Calculations on Co5Pt4 in I4/mmm, No. 139 with PBEsol yield an a-axis resistivity at 300 K of 6.1 micro-ohm cm and a c-axis resistivity at 300 K of 6.0 micro-ohm cm.

With r²SCAN, we obtain for Cu6AlGe in Pmm2 an a-axis resistivity at 300 K of 4.7 micro-ohm cm, an electrical resistivity along the b axis at 300 K of 7.3 micro-ohm cm and a c-axis resistivity at 300 K of 8.2 micro-ohm cm.

Calculations on Sr3In5 in Cmcm, No. 63 with r²SCAN yield an a-axis resistivity at 300 K of 24 micro-ohm cm, an electrical resistivity along the b axis at 300 K of 86 micro-ohm cm and a c-axis resistivity at 300 K of 60 micro-ohm cm.

Calculations on YNiAl4Ge2 in R-3m, No. 166 with r²SCAN yield an a-axis resistivity at 300 K of 13 micro-ohm cm and a c-axis resistivity at 300 K of 25 micro-ohm cm.

Calculations on CaAuIn2 in Cmcm, No. 63 with PBEsol + SOC yield an a-axis resistivity at 300 K of 14 micro-ohm cm, an electrical resistivity along the b axis at 300 K of 20 micro-ohm cm and a c-axis resistivity at 300 K of 17 micro-ohm cm. In the lab, it shows a resistivity of 25 μΩ cm (295 K).

Calculations on La2Ir2Cu in Immm, No. 71 with PBEsol + SOC yield an a-axis resistivity at 300 K of 38 micro-ohm cm, an electrical resistivity along the b axis at 300 K of 85 micro-ohm cm and a c-axis resistivity at 300 K of 42 micro-ohm cm.

With r²SCAN, we obtain for CoIn3 in P4_2/mnm, No. 136 an a-axis resistivity at 300 K of 47 micro-ohm cm and a c-axis resistivity at 300 K of 39 micro-ohm cm.

With r²SCAN, we obtain for La2IrPt3Al4 in P-4m2, No. 115 an a-axis resistivity at 300 K of 42 micro-ohm cm and a c-axis resistivity at 300 K of 92 micro-ohm cm.

Calculations on Sr2Rh5B4 in Fmmm, No. 69 with r²SCAN yield an a-axis resistivity at 300 K of 44 micro-ohm cm, an electrical resistivity along the b axis at 300 K of 45 micro-ohm cm and a c-axis resistivity at 300 K of 46 micro-ohm cm.

With r²SCAN, we obtain for ThPt in Cmcm, No. 63 an a-axis resistivity at 300 K of 14 micro-ohm cm, an electrical resistivity along the b axis at 300 K of 17 micro-ohm cm and a c-axis resistivity at 300 K of 14 micro-ohm cm.